We ran r2SCAN meta-GGA on Al<sub>4</sub>CoCa<sub>2</sub>Ge<sub>2</sub> [I4/mmm] and found that its electron phonon coupling lambda is 0.26, its three lowest branches share of lambda is 13 %, its superconducting temperature is 0.00 K, its superconducting temperature anisotropic is 0.00 K, its Sommerfeld coefficient with phonon enhancement is 6.3 mJ/(K² mol of formula units) and its states of both spins at Fermi level is 0.24 per eV per atom. When SrAg2 [Imma] is calculated with r2SCAN meta-GGA, the electron phonon coupling lambda is 0.19, the three lowest branches share of lambda is 31 %, the superconducting temperature is 0.00 K, the superconducting temperature anisotropic is 0.00 K, the Sommerfeld coefficient with phonon enhancement is 2.9 mJ/(K² mol of formula units) and the states of both spins at Fermi level is 0.34 per eV per atom. When Sn<sub>2</sub>CuZr [P4/nmm] is calculated with PBEsol+SOC, the electron phonon coupling lambda is 0.46, the three lowest branches share of lambda is 31 %, the superconducting temperature is 0.53 K, the superconducting temperature anisotropic is 0.61 K, the superconducting temperature by McMillan's formula is 0.65 K and the superconducting temperature by Allen and Dynes formula is 0.66 K. When HfTi2N3 [Immm] is calculated with r2SCAN meta-GGA, the electron phonon coupling lambda is 0.81, the three lowest branches share of lambda is 30 %, the superconducting temperature is 11 K, the superconducting temperature anisotropic is 11 K, the superconducting temperature by McMillan's formula is 12 K and the superconducting temperature by Allen and Dynes formula is 12 K. We ran r2SCAN meta-GGA on L12 Ga<sub>3</sub>Sc [Pm-3m] and found that its electron phonon coupling lambda is 0.57, its three lowest branches share of lambda is 31 %, its superconducting temperature is 2.3 K, its superconducting temperature anisotropic is 2.3 K, its superconducting temperature by McMillan's formula is 2.6 K and its superconducting temperature by Allen and Dynes formula is 2.7 K. Experiment gives it an electron–phonon coupling constant of 0.45 (by McMillan's formula, inverted McMillan formula from Tc and the Debye temperature) and a superconducting temperature of 2.1 K (give or take 0.2, by magnetisation, heat capacity and resistivity, on a single crystal). We ran r2SCAN meta-GGA on TiHfN<sub>2</sub> [I4<sub>1</sub>/amd] and found that its electron phonon coupling lambda is 0.98, its three lowest branches share of lambda is 24 %, its superconducting temperature is 15 K, its superconducting temperature anisotropic is 16 K, its superconducting temperature by McMillan's formula is 16 K and its superconducting temperature by Allen and Dynes formula is 17 K. When Pt<sub>2</sub>W [Immm] is calculated with PBEsol+SOC, the electron phonon coupling lambda is 0.43, the three lowest branches share of lambda is 42 %, the superconducting temperature is 0.48 K, the superconducting temperature anisotropic is 0.79 K, the superconducting temperature by McMillan's formula is 0.54 K and the superconducting temperature by Allen and Dynes formula is 0.54 K. When BaRuIrGe2 [I-4m2] is calculated with PBEsol+SOC, the electron phonon coupling lambda is 0.24, the three lowest branches share of lambda is 43 %, the superconducting temperature is 0.00 K, the superconducting temperature anisotropic is 0.00 K, the Sommerfeld coefficient with phonon enhancement is 5.5 mJ/(K² mol of formula units) and the states of both spins at Fermi level is 0.38 per eV per atom.